Calculated properties

With MACE-MPA-0 (machine-learned potential), we obtain for Sn3Mg3S5Te (space group P3m1) (remark: without LO-TO splitting) a highest-frequency Γ mode without LO–TO splitting of 344 1/cm.
Calculations on CaRuSn (space group P4/nmm) with hybrid DFT (HSE06) (remark: without LO-TO splitting) yield a highest-frequency Γ mode without LO–TO splitting of 233 1/cm.
Calculations on Pb2SSe (space group I4_1/amd) with PET-MAD-S 1.6 (machine-learned potential) (remark: without LO-TO splitting) yield a highest-frequency Γ mode without LO–TO splitting of 172 1/cm.
Calculations on Sn3GaN (space group Cmcm) with MACE-MPA-0 (machine-learned potential) (remark: doubtful: it relaxed to a cell whose proportions differ from the given one's by over 8%; without LO-TO splitting) yield a highest-frequency Γ mode without LO–TO splitting of 160 1/cm.
As measured, unstrained GaSe (γ, R3m) has a highest zone-centre phonon of 307.4 cm⁻¹ (single crystal, 298 K, A1 mode, Raman scattering). Calculations on 3R-GaSe (uniaxial strain ∥ [11-20]: +1.6%) with rVV10 (remark: without LO-TO splitting) yield a highest-frequency Γ mode without LO–TO splitting of 284 1/cm.
Calculations on Cu2SiS3 (space group Cmc2_1) (uniaxial strain ∥ [100]: +2%, transverse dimensions constant) with DFT (r2SCAN) (remark: without LO-TO splitting) yield a highest-frequency Γ mode without LO–TO splitting of 540 1/cm.
With MACE-MPA-0 (machine-learned potential), we obtain for K2NaAg3C6 (space group C2/m) (remark: without LO-TO splitting) a highest-frequency Γ mode without LO–TO splitting of 1934 1/cm.
Calculations on TiIrRuSn (space group I-4m2) with DFT-PBEsol (remark: without LO-TO splitting) yield a highest-frequency Γ mode without LO–TO splitting of 243 1/cm.
With DFT-PBEsol, we obtain for CaRuO4 (space group I4_1/a) (+1% biaxial strain parallel to (001)) (remark: without LO-TO splitting) a highest-frequency Γ mode without LO–TO splitting of 815 1/cm.
Calculations on Ni2PtCu4Al3 (space group P3m1) with MACE-MPA-0 (machine-learned potential) (remark: without LO-TO splitting) yield a highest-frequency Γ mode without LO–TO splitting of 359 1/cm.
Calculations on TlLaO3 (space group Pnma) with DFT (r2SCAN) (remark: without LO-TO splitting) yield a highest-frequency Γ mode without LO–TO splitting of 523 1/cm.
With DFT (r2SCAN), we obtain for Ba5V3O12Cl (space group P63/m) (remark: without LO-TO splitting) a highest-frequency Γ mode without LO–TO splitting of 884 1/cm.
With DFT (r2SCAN), we obtain for Na4Ag3Cl8 (space group C2/m) (remark: has imaginary modes; without LO-TO splitting) a highest-frequency Γ mode without LO–TO splitting of 258 1/cm.
Calculations on V4Pt5Pd (space group P4/mmm) with DFT-PBEsol (remark: without LO-TO splitting) yield a highest-frequency Γ mode without LO–TO splitting of 316 1/cm.
With MACE-MPA-0 (machine-learned potential), we obtain for Mg4Au4GaSn3 (space group P-43m) (on the lattice of Mg4Au4Al3Ga) (remark: without LO-TO splitting) a highest-frequency Γ mode without LO–TO splitting of 259 1/cm.
Experiment gives Co2GeO4 (cubic normal spinel, Fd-3m) a highest zone-centre phonon of 760 cm⁻¹ (ceramic, 300 K, micro-Raman). Calculations on Co2GeO4 (space group R-3m) with r2SCAN+U (remark: without LO-TO splitting) yield a highest-frequency Γ mode without LO–TO splitting of 745 1/cm.
With DFT-PBEsol, we obtain for HfZr2 (space group P6/mmm) (remark: without LO-TO splitting) a highest-frequency Γ mode without LO–TO splitting of 166 1/cm.
With DFT (r2SCAN), we obtain for GdZnPO (space group R-3m) (remark: without LO-TO splitting) a highest-frequency Γ mode without LO–TO splitting of 450 1/cm.
With DFT (r2SCAN), we obtain for SrSnSe2 (space group R-3m) (remark: without LO-TO splitting) a highest-frequency Γ mode without LO–TO splitting of 150 1/cm.
Calculations on SrPdO3 (space group P6_322) with DFT (r2SCAN) (remark: without LO-TO splitting) yield a highest-frequency Γ mode without LO–TO splitting of 616 1/cm.
With MACE-MPA-0 (machine-learned potential), we obtain for Pt2AuZn3 (space group P4/mmm) (at 4.5 GPa) (remark: without LO-TO splitting) a highest-frequency Γ mode without LO–TO splitting of 194 1/cm.
With HSE06+D3, we obtain for PF5 (space group P6_3/mmc) (under 0.5 GPa) (remark: without LO-TO splitting) a highest-frequency Γ mode without LO–TO splitting of 1010 1/cm.
Calculations on Sr4Ag (space group Pm-3m) with DFT (r2SCAN) (remark: without LO-TO splitting) yield a highest-frequency Γ mode without LO–TO splitting of 138 1/cm.
As measured, CO2 (alpha-CO2 (cubic), Pa-3) has a highest zone-centre phonon of 2344 cm⁻¹ (film, 65 K, infrared transmission spectroscopy). Calculations on CO2 (space group P42/mnm) (at 0.5 GPa) with HSE06+D3 (remark: without LO-TO splitting) yield a highest-frequency Γ mode without LO–TO splitting of 2432 1/cm.